Calculated properties

| compound | space group | system | measured | functional | remark | result |
|---|---|---|---|---|---|---|
| Li2BaCd2Ge2 | R-3m | - | - | r²SCAN with the coupling to phonons | - | electronic specific heat coefficient γ calculated with r2SCAN 5.68 mJ/(mol K²) |
| YCuS2 | P3m1 | - | - | DFT-r2SCAN | - | m*_DOS,h 1.287 m₀; splitting between the top two valence bands at the VBM 0.00 eV |
| As3N5 | Imm2 | - | - | SevenNet-0 (machine-learned potential) | - | formation energy per atom 0.62 eV/atom |
| VSbO4 | I41md | start: r²SCAN | - | G₀W₀@r²SCAN | - | CBM spin splitting (G0W0, r²SCAN starting point) 0.33 eV; energy separation between the spin-up and spin-down valence band maxima in single-shot GW starting from r2SCAN 2.84 eV |
| Tl3Fe2Cl9 | P-3m1 | - | - | r²SCAN+U+rVV10 | - | calculated bandgap 2.15 eV |
| LaSbAs | Cmce | - | - | a learned potential, on a structure that the potential relaxed and DFT didn't | - | V_MLIP (MLIP-relaxed geometry, not DFT-relaxed) 26.98 Å3/atom; ΔEf with both energy and relaxation from an ML potential instead of DFT -1.145 eV/atom; energy relative to competing phases from a machine-learning potential, on a geometry optimized with the potential but not with DFT 28 meV/atom |
| TiP-type ZrAs | P63/mmc | +2.4% biaxial strain in the (0001) plane | - | DFT-PBE | - | DOS within ~0.2 eV of EF 0.338 states/eV per atom |
| MgIn2Se4 | I-4 | - | - | r²SCAN+rVV10 | - | D_calc 4.80 g/cm3; formation energy with respect to competing phases 11 meV/atom; cohesive energy 3.47 eV/atom |
| BeZnS2 | P-4m2 | - | - | DFT-PBE | - | calculated bandgap 3.10 eV |
| WVS2Te2 | P-6m2 | - | - | DFT-PBE | - | DOS within ~0.2 eV of EF 0.391 states/eV per atom; electron spin polarization in an energy window around EF -35.88 %; largest single-site spin moment (m_max) 0.681 μB |
| NaNCO | R3m | - | - | DFT-PBE | - | hole effective mass mh* harmonically averaged over directions 2.631 m₀ |
| OsVF6 | R-3 | - | - | r²SCAN+U | - | formation energy per atom -2.34 eV/atom |
| CsBaBi | P4/nmm | - | - | DFT-r2SCAN | - | volume per atom 55.7 Å3/atom |
| CaGaSi | P-6m2 | - | - | DFT-r2SCAN | - | D_calc 3.57 g/cm3; cohesive energy 3.73 eV/atom; total DOS at the Fermi energy 0.29 per eV per atom |
| RhCo2 | - | (001) slab, about 12 Å thick ({110} on the underlying cubic axes) | - | DFT-PBEsol | - | calculated bandgap 0.00 eV |
| PaP3 | C2/m | - | - | DFT-r2SCAN | - | spin polarization of the current (negative for minority spin) 0.0 %; smallest unscreened plasma frequency for any polarisation direction 1.71 eV; maximum directional plasma frequency ωp,max 3.37 eV; ρλ product 24.0 10⁻¹⁶ Ω m²; ρλ along the best axis 13.8 10⁻¹⁶ Ω m²; worst-axis ρλ product 46.2 10⁻¹⁶ Ω m² |
| rhombohedral LaAlO3 | R-3c | at 6 GPa | LaAlO3 (R-3c) at ambient pressure: C11 = 337 GPa (Brillouin scattering and ultrasound), C12 = 151 GPa (Brillouin scattering and ultrasound), C44 = 121 GPa (Brillouin scattering and ultrasound) | DFT-PBEsol | doubtful: the differences between the cells may be largely numerical noise or rounding | elastic modulus C11 270.9 GPa; elastic modulus C12 268.4 GPa; elastic modulus C44 90.12 GPa |
| Cs3TaSnAs4 | Cmc21 | - | - | DFT-HSE06 | - | calculated bandgap 1.24 eV |
| BaSrAl6 | Pmm2 | - | - | DFT-r2SCAN | - | D_calc 3.20 g/cm3; formation energy with respect to competing phases 24 meV/atom; cohesive energy 3.44 eV/atom; total DOS at the Fermi energy 0.39 per eV per atom |
| LiGeTaO5 | C2/c | - | - | DFT-HSE06 | - | calculated bandgap 5.50 eV |
| Na2AuTl | Fm-3m | - | - | DFT-r2SCAN | - | volume per atom 23.4 Å3/atom |
| Rh2PtIn | I4/mmm | - | - | DFT-r2SCAN | - | magnetic moment per atom 0.21 μB/atom |
| Ra2YNbO6 | Fm-3m | - | - | r²SCANh | - | calculated minimum direct energy gap 4.36 eV; D_calc 7.84 g/cm3 |
| HgHfF6 | R-3 | - | - | DFT-HSE06 | - | calculated minimum direct energy gap 6.49 eV; D_calc 5.17 g/cm3; formation energy with respect to competing phases -22 meV/atom |
| AcGaO3 | R-3c | - | - | DFT-HSE06 | - | calculated bandgap 4.90 eV |
| RhSCl | R3m | - | - | r²SCAN+rVV10 | - | volume per atom 19.2 Å3/atom |
| Mg2CdAs2 | P-3m1 | - | - | DFT-HSE06 | - | calculated minimum direct energy gap 1.12 eV |
| Hg(IO3)2 | P21 | - | - | r²SCAN+rVV10 | - | D_calc 6.46 g/cm3; formation energy with respect to competing phases 41 meV/atom; cohesive energy 2.66 eV/atom |
| BeFeF5 | C2/c | - | - | r²SCAN+U | - | magnetic moment per atom 0.00 μB/atom |
| CdTe | - | -1.5% biaxial strain in the (110) plane, other dimensions held | - | PET-OMAD-S (machine-learned potential) | - | E_strained − E_unstrained 4.488 meV/atom; average in-plane stress (σxx + σyy)/2 (tensile > 0) -1.433 GPa |
| Cu6TaNbS8 | F-43m | gap: HSE06, wavelength: 589, thickness: 500 | - | DFT-r2SCAN | - | calculated Kane energy at the minimum direct band gap 0.00 eV |
| Sr2Sb2O2S3 | C2/m | - | - | r²SCAN+rVV10 | - | formation energy per atom -1.74 eV/atom |